Computed values

| compound | symmetry | system | experimental value | functional | remark | result |
|---|---|---|---|---|---|---|
| Li4CeY3S8 | R-3m | - | - | r2SCAN | - | convex hull distance ΔE_hull 15 meV atom⁻¹; atomization energy per atom 4.99 eV atom⁻¹; crystal density 3.42 g cm⁻³ |
| cubic InAs(110) grown on B3 AlSb(110) | - | - | the interface of AlSb with InAs: conduction band offset = 1.3 eV (AlSb's edge is the higher); the interface of InAs with AlSb: valence band offset = 0.11 eV (AlSb's edge is the higher, 300 K) | r²SCAN+rVV10 with HSE06 band edges | - | valence band offset of InAs with respect to AlSb -0.16 eV; conduction band offset of InAs with respect to AlSb -1.42 eV |
| Ni2CoAl3 | P4/mmm | - | - | WC | - | V/N 11.7 Å³/atom |
| In₂ZnTe₂S₂ | P1 | electron transport | - | HSE06 with spin–orbit coupling | - | maximum S²σ/τ at room temperature 3.6 ×10¹⁰ W/(m K² s); maximum S²σ/τ at 600 K 13 ×10¹⁰ W/(m K² s); maximum S²σ/τ at 900 K 27 ×10¹⁰ W/(m K² s) |
| SnBaS₃ | Cmcm | - | SnBaS3 (monoclinic): density = 4.14 g/cm³ (experimental) | r²SCAN+rVV10 | - | convex hull distance ΔE_hull 80 meV atom⁻¹; atomization energy per atom 4.28 eV atom⁻¹; crystal density 4.79 g cm⁻³; formation energy per atom including spin-orbit coupling -1.289 eV atom⁻¹ |
| AgIrNa₂H₆ | P3̄m1 | - | - | r2SCAN | - | convex hull distance ΔE_hull 47 meV atom⁻¹; atomization energy per atom 2.92 eV atom⁻¹; crystal density 4.67 g cm⁻³; formation energy per atom including spin-orbit coupling -0.299 eV atom⁻¹ |
| Nb5Fe | P4/mmm | -0.8% biaxial strain in the (001) plane | - | r2SCAN | - | lowest ω_opt(Γ) (< 0 if imaginary) 70.81 cm^-1 |
| C₈H₉BrN₂O | P2₁ | - | - | r²SCAN+rVV10 | - | splitting of the top two valence bands 0.00 eV |
| Al₇CuSr₂ | P4̄m2 | - | - | r2SCAN | - | interband contribution to ε_2 at 3 eV 18; interband contribution to ε_2 at 5 eV 4.6 |
| GeSi₂As₃ | C2/m | - | - | r²SCAN and r²SCAN+rVV10 | - | maximum polar-mode LO frequency ω_LO 448 cm^-1 |
| GaN | - | As-for-N substitution next to a Ga self-interstitial (As_N–Gaᵢ) | - | HSE06 | - | metastable (3+/2+) level relative to the valence band maximum 2.18 eV; metastable (3+/2+) level's depth below the conduction band minimum 1.01 eV; metastable (2+/+) level relative to the valence band maximum 1.81 eV; metastable (2+/+) level's depth below the conduction band minimum 1.39 eV |
| Zn₇Se₆Te | Imm2 | - | - | r²SCAN+D3(BJ)-ATM | - | effective mass of electrons 0.12 m_0 |
| IrMnS₃ | R3̄ | - | - | r2SCAN | - | absolute local spin moment on Mn including SOC 3.89 μB; total spin moment (SOC included) 4.01 μB per formula unit |
| Al₄CaO₇ | C2/c | valence-band holes | - | HSE06 with spin–orbit coupling | The holes are so heavy that they may hop rather than move in bands, which the calculation assumes | maximum S²σ/τ at room temperature 12 ×10¹⁰ W/(m K² s); maximum S²σ/τ at 600 K 12 ×10¹⁰ W/(m K² s); maximum S²σ/τ at 900 K 11 ×10¹⁰ W/(m K² s) |
| Sc4CSeS2 | I4/mmm | - | - | PBEsol | - | elastic stiffness coefficient c33 241.5 GPa; elastic stiffness coefficient c44 56.96 GPa; highest phonon frequency at q = 0 for the cell used in the calculation 535.3 cm^-1; Poisson's ratio ν_H in the Hill approximation 0.220; speed of sound (longitudinal, polycrystalline) 7.092 km/s; v_t (polycrystal) 4.247 km/s |
| Nb5Bi | Cmmm | (130) surface, ending in Nb over Nb2Bi | - | r2SCAN | - | vacuum work function 3.64 eV |
| Zn₂CuCa₂P₃ | P6₃/mmc | valence-band holes | - | r²SCAN with spin–orbit coupling | The undoped crystal's own electrons and holes change the coefficient by 10 μV/K or more up to 10¹⁹ per cm³ at 600 K and up to 10¹⁹ at 900 K, and the second set's often at heavier doping and lower temperature too. Those values hang on the gap, and on giving electrons and holes the same relaxation time. r2SCAN usually makes a gap too narrow. HSE06 gives these bands a gap of 0.88 eV | thermoelectric power at 900 K and a carrier density of 1e+18 cm⁻³ 43 μV/K; thermoelectric power at 900 K and a carrier density of 1e+19 cm⁻³ 155 μV/K; thermoelectric power at 900 K and a carrier density of 1e+20 cm⁻³ 195 μV/K |
| AlAuNiNb | P4mm | - | - | r2SCAN | - | N_4d(E_F) of Nb in states/(eV·Nb atom) 1.35; N_3d(E_F) of Ni in states/(eV·Ni atom) 0.84; N_5d(E_F) of Au in states/(eV·Au atom) 0.14; N_3p(E_F) of Al in states/(eV·Al atom) 0.31 |
| Cd4TeSe3 | P-43m | - | - | PET-OMat-S (machine-learned potential) | - | V/N 31.5 Å³/atom |
| Rh₂Si on a Si(110) substrate, with interfacial H | - | - | - | r2SCAN | - | specific interfacial energy 0.23 J m-2 |
| Mn₃Ba₂Sb₂O₂ | I4/mmm | - | - | r2SCAN | - | N_5d(E_F) of Ba in states/(eV·Ba atom) 0.11; N_3d(E_F) of Mn in states/(eV·Mn atom) 0.29; N_5s(E_F) of Sb in states/(eV·Sb atom) 0.003; N_5p(E_F) of Sb in states/(eV·Sb atom) 0.009; N_2p(E_F) of O in states/(eV·O atom) 0.039 |
| Mg4In3Ga2 | C2/m | - | - | r2SCAN | - | V/N 21.9 Å³/atom |
| Nb₂YO₆(101) | Pnma | - | - | r2SCAN | - | vacuum work function 2.81 eV |
| TaCrO₄(100) | I4₁md | - | - | r2SCAN | - | adsorption energy of intact H₂ (r²SCAN) -0.34 eV |
| Ia-3 Gd2O3(110) on I-42d CuBS2(101) | - | - | - | r²SCAN+rVV10 | - | interface separation energy 1.55 J m-2; minimum interfacial distance 1.33 Å; interface dipole -2.26 eV |
| AlMn₃Ti₂(101̄3) | P6₃/mmc | - | - | r2SCAN | - | E_surf 2.01 J m-2 |
| ThCr2Si2-type Co₂NdSi₂ | - | - | volume = 15.54 Å³/atom (diffraction) | r2SCAN | - | V/N 15.3 Å³/atom |
| Ga₂AgSc₃ | P4/mmm | - | - | r2SCAN | metallic, and in good metals electrons carry most of the heat | B/G 3.14; speed of sound (longitudinal) 4.70 km/s; shear wave velocity 2.22 km/s; average speed of sound 2.50 km/s; Θ_D 278 K; amorphous limit of the lattice thermal conductivity 0.71 W/(m K) |
| B2Al4N3As3 | P3m1 | - | - | r2SCAN | - | V/N 13.9 Å³/atom |
| cinnabar (HgS) | P3221 | +1.5% shear strain between [0001] and [1-100] | - | rVV10 | - | E_strained − E_unstrained 0.316 meV atom⁻¹; shear component of the stress tensor 0.271 GPa |
| Ti₃Te₄ | P6₃/m | - | - | r²SCAN+rVV10 | - | mean Bader charge on titanium atoms 1.35 e; mean Bader charge on tellurium atoms -1.01 e |
| Ga₄Ag₂Mg₃ | C2/m | - | - | r2SCAN | - | CIE 1976 lightness 86; CIE 1976 a* coordinate -1; CIELAB b* (+ yellow, − blue) -3; colour coordinate C* (CIELAB) 3 |